r2SCAN predicts that Zr2Se2S (space group Immm, #71) has an energy above hull of 41 meV/atom, a cohesive energy of 5.53 eV/atom, a states at Fermi level of 0.43 per eV per atom, an unenhanced Sommerfeld coefficient of 5.00 mJ/(mol K²) and a density of 5.58 g/cm³. When FeAs2 (Pnnm) at ambient pressure is measured, the heat capacity is 17.8 cal/(mol K) (283 to 373 K) and the standard entropy is 80.1 J/(mol K) (298.15 K, evaluated compilation). r2SCAN predicts that loellingite iron diarsenide (FeAs2) (at 2 GPa) has a lowest optical phonon at the zone centre (negative if imaginary) of 135.8 cm⁻¹, a mean linear thermal expansion coefficient at 300 K of 7.181 10⁻⁶/K, a mean Grüneisen parameter at 300 K of 1.369, a heat capacity at constant pressure at 300 K of 67.59 J/(mol K) and an entropy at 298.15 K of 74.28 J/(mol K). r2SCAN predicts that Ti2Pd5 (space group C2/c, #15) has an energy above hull of 92 meV/atom, a cohesive energy of 4.83 eV/atom, a states at Fermi level of 0.71 per eV per atom, an unenhanced Sommerfeld coefficient of 11.69 mJ/(mol K²) and a density of 9.85 g/cm³. PBEsol+DMFT predicts that Ag2Ru5 (space group I4/mmm, #139) (on the lattice of Ag2Cu5) has an electronic heat capacity coefficient γ of 17.409 mJ/(mol K²). r2SCAN gives Mg2HfFeRh4 (space group P4/mmm, #123) an energy above hull of 12 meV/atom, a cohesive energy of 5.18 eV/atom, a states at Fermi level of 0.19 per eV per atom, an unenhanced Sommerfeld coefficient of 3.60 mJ/(mol K²), a density of 9.71 g/cm³ and a formation energy with spin-orbit coupling of -0.656 eV/atom. r2SCAN+rVV10 gives TaTeSe (space group P2_1/m, #11) an energy above hull of 47 meV/atom, a cohesive energy of 5.15 eV/atom, a states at Fermi level of 0.52 per eV per atom, an unenhanced Sommerfeld coefficient of 3.69 mJ/(mol K²), a density of 8.58 g/cm³ and a formation energy with spin-orbit coupling of -0.633 eV/atom. r2SCAN gives UPtGa (space group P-62m, #189) a vibrational entropy (50 K) of 19.2 J/(mol K), a vibrational entropy (100 K) of 53.1 J/(mol K), a vibrational entropy (200 K) of 98.7 J/(mol K), a vibrational entropy (298 K) of 127.5 J/(mol K), a vibrational entropy (600 K) of 179.1 J/(mol K) and a vibrational entropy (1000 K) of 217.2 J/(mol K). r2SCAN predicts that TiNiIn (space group P-62m) has an energy above hull of 75 meV/atom, a cohesive energy of 4.22 eV/atom, a states at Fermi level of 0.49 per eV per atom, an unenhanced Sommerfeld coefficient of 3.45 mJ/(mol K²) and a density of 7.77 g/cm³. r2SCAN predicts that Sc2NiS (space group Cmcm, #63) has an energy above hull of 24 meV/atom, a cohesive energy of 5.19 eV/atom, a states at Fermi level of 0.79 per eV per atom, an unenhanced Sommerfeld coefficient of 7.40 mJ/(mol K²) and a density of 4.37 g/cm³. r2SCAN gives La5B4N9 (space group Pbcm) an isochoric heat capacity (50 K) of 61 J/(mol K), an isochoric heat capacity (100 K) of 146 J/(mol K), an isochoric heat capacity (200 K) of 239 J/(mol K), an isochoric heat capacity (298 K) of 299 J/(mol K), an isochoric heat capacity (600 K) of 387 J/(mol K) and an isochoric heat capacity (1000 K) of 423 J/(mol K). r2SCAN gives GaGeO3 (space group P-31m, #162) an isochoric heat capacity (50 K) of 9.5 J/(mol K), an isochoric heat capacity (100 K) of 32.0 J/(mol K), an isochoric heat capacity (200 K) of 69.5 J/(mol K), an isochoric heat capacity (298 K) of 91.0 J/(mol K), an isochoric heat capacity (600 K) of 114.0 J/(mol K) and an isochoric heat capacity (1000 K) of 120.5 J/(mol K). PBEsol+DMFT gives TiMnCo6 (space group P4/mmm) an electronic heat capacity coefficient γ of 41.416 mJ/(mol K²).